* MoGeC₂ (R3m, no. 160): PET-MAD-S 1.6 (machine-learned potential) (remark: without LO-TO splitting) highest Γ-point phonon frequency 656 cm-1
* RbCrF3 (Pm-3m): r2SCAN meta-GGA density 4.41 g/cm3, decomposition energy ΔEd (compound minus competing phases) 72 meV atom⁻¹, energy of cohesion 4.23 eV atom⁻¹, D(EF) 0.19 per eV per atom
* LiI (Fm3̄m, no. 225), +1.5% (001) biaxial strain, out-of-plane dimension fixed: HSE06@PBE computed min. direct gap 5.300 eV [observed: unstrained LiI (Fm-3m): band gap = 6.4 eV]
* Si–CH₂–Si(CH₂) dimer functionalized with H₂N– (left) and –OH (right) at +0.5% applied strain: VASP (PBE, half hole) N(1s) core-electron binding energy shift -0.25 eV, ΔEB(Si 2p) of the right atom 1.20 eV